Calculations on triclinic IrFeO5 (P-1, #2) with r2SCAN+U yield a Fe-site V_zz of 4.84 ×10²¹ V/m² and an EFG asymmetry parameter η at the Fe site of 0.40.
Calculations on monoclinic CrMgF5 (C2/c, #15) with r2SCAN+U yield an energy above the convex hull of 50 meV per atom and a density of 3.41 g/cm3.
With evGW0@r2SCAN, we obtain for tetragonal Zn4As2IBr (I-4, #82) (-0.8% biaxial strain parallel to (100)) a calculated E_gap of 2.49 eV.
Calculations on triclinic Sb2N2TeSe (P-1, #2) with HSE06+D3(BJ) (remark: doubtful: the cell isn't fully relaxed) yield a CBM effective mass of 0.66 m_e.
Calculations on As2S2Te (R3m) with RPA@r2SCAN (remark: doubtful: it includes the strain energy of another functional's geometry) yield a formation energy of -0.09 eV per atom.
With DFT (r2SCAN), we obtain for K2SnTeO6 (R3) a calculated E_gap of 3.33 eV.
With DFT (r2SCAN), we obtain for orthorhombic NiYBaS3 (Cmcm, #63) a Ba-site V_zz of -3.49 ×10²¹ V/m², an EFG asymmetry parameter η at the Ba site of 0.51, a magnitude of e²qQ/h at the Ba site of 19.9 MHz, a frequency of the uppermost Ba NQR line of 10.4 MHz, an Y-site V_zz of 2.16 ×10²¹ V/m² and an EFG asymmetry parameter η at the Y site of 0.57.
Calculations on B1 MgTe with r2SCAN+rVV10 and r2SCAN yield a Fröhlich polaron constant α of conduction electrons of 0.885, an e⁻ polaron binding energy of 29 meV, a polaron-renormalized electron effective mass of 0.28 m_e, a Fröhlich polaron coupling constant for holes of 1.76, a polaron binding energy E_p (holes) of 58 meV and a mean energy of the longitudinal polar phonons of 32 meV.
With DFT (r2SCAN), we obtain for tetragonal LuRa2O3Cl (P4/nmm, #129) an energy above the convex hull of 0.0 meV per atom, a cohesive energy of the solid of 5.62 eV per atom, a density of 8.01 g/cm3 and a ΔH_f (incl. SOC) of -3.177 eV per atom.
Calculations on tetragonal Zn2Ca3Ba (P4mm, #99) with DFT (r2SCAN) yield a lowest zone-center optical phonon frequency (negative if imaginary) of 40.72 cm^-1.
Calculations on BaYb2CuO5 (Pnma) with r2SCAN+D3 yield an a-axis lattice constant of 11.987 angstrom, a b-axis lattice constant of 5.578 angstrom and a lattice parameter c of 7.044 angstrom. In the lab, it shows a = 12.065, b = 5.615, c = 7.057 Å (diffraction, on the paper's own axes).
Calculations on tetragonal Ru2GdSi2 (I4/mmm, #139) with DFT (r2SCAN) yield a ħω_p (intraband, unscreened) of 4.68 eV, a minimum unscreened plasma energy over polarizations of 4.12 eV, an energy of the lowest plasmon mode of 18.07 eV, a total solar absorptance of an opaque surface of 49 %, a visible light transmittance of a 10 nm film of 28 % and a width of the photon-energy range with hyperbolic dispersion of 0.00 eV.
Calculations on orthorhombic Ni4Fe3 (Immm, #71) with r2SCAN + SOC yield a spin magnetization of 1.72 T.
With DFT (r2SCAN), we obtain for trigonal AgCe2O2S2 (P-3m1, #164) an optical reflectivity R at 450 nm of 28 %, an optical reflectivity R at 550 nm of 29 %, an optical reflectivity R at 633 nm of 23 % and an optical reflectivity R at 650 nm of 23 %.
With DFT (r2SCAN), we obtain for rock-salt AgBr (Fm-3m) an electronic contribution to the dielectric constant of 5.23, an ionic dielectric constant of 7.19, a n of 2.29, a birefringence of 0.000, a sub-bandgap reflectance of 0.153 and an electronic part of the polarisability (α_el) of 6.76 Å³ per formula unit. Measurements on it find an electronic permittivity of 4.6 and a refractive index of 2.252 (cubic, 293 K).
Calculations on an In0.3125Ga0.6875P/Al0.5625Ga0.4375As heterostructure on GaAs(001) with HSE06 + SOC yield a band offset CBM(Al0.5625Ga0.4375As) − CBM(In0.3125Ga0.6875P) of 0.092 eV, a band offset VBM(In0.3125Ga0.6875P) − VBM(Al0.5625Ga0.4375As) of -0.096 eV, a calculated band gap E_g of In0.3125Ga0.6875P of 1.960 eV and a calculated band gap E_g of Al0.5625Ga0.4375As of 1.956 eV.
With r2SCAN+rVV10, we obtain for amorphous Si21.1Al8.9Zr3.7B3.3O52.9N10.1 (remark: a learned potential made the glass) an optical relative permittivity ε_opt of 2.80 and a static dielectric constant ε_0 of 6.35.
Calculations on Ga3Al2AsSb4 (Imm2) with optB88-vdW (remark: doubtful: the gap is so narrow that the bands may be inverted) yield a CBM effective mass of 0.03 m_e.
With r2SCAN shifted to the HSE06 gap, we obtain for trigonal CdRhKH6 (P312, #149) a threshold energy for direct absorption of 1 per micrometer of 4.36 eV, a calculated optical absorption onset relative to E_g of 1.11 eV, a threshold energy for direct absorption of 10 per micrometer of 5.03 eV, an α_direct at λ = 589 nm of 0.00 per μm and an ideal solar cell efficiency η (thickness L = 0.5 μm, direct absorption) of 0.0 %.
Calculations on YScRuO6 (P-31c) with DFT (r2SCAN) yield an Y-site V_zz of -1.19 ×10²¹ V/m², an EFG asymmetry parameter η at the Y site of 0.00, a Sc-site V_zz of 1.55 ×10²¹ V/m², an EFG asymmetry parameter η at the Sc site of 0.00, a magnitude of e²qQ/h at the Sc site of 8.24 MHz and a frequency of the uppermost Sc NQR line of 1.77 MHz.
Calculations on monoclinic C7H17Br2MnNO4 (P2_1, #4) with r2SCAN+rVV10 yield a single-crystal elastic constant C46 of 1.9 GPa.
With DFT (r2SCAN), we obtain for cubic AlMgLa2 (Fm-3m, #225) an elastic shear modulus of 26 GPa and a Young's modulus (Y) of 65 GPa.
Calculations on orthorhombic Au3Rh2Ca8 (Cmmm, #65) with DFT (r2SCAN) yield a DOS(E_F) of 0.36 per eV per atom.
With hybrid DFT (HSE06), we obtain for RbMoO3Cl (P21/m) a calculated E_gap of 0.74 eV.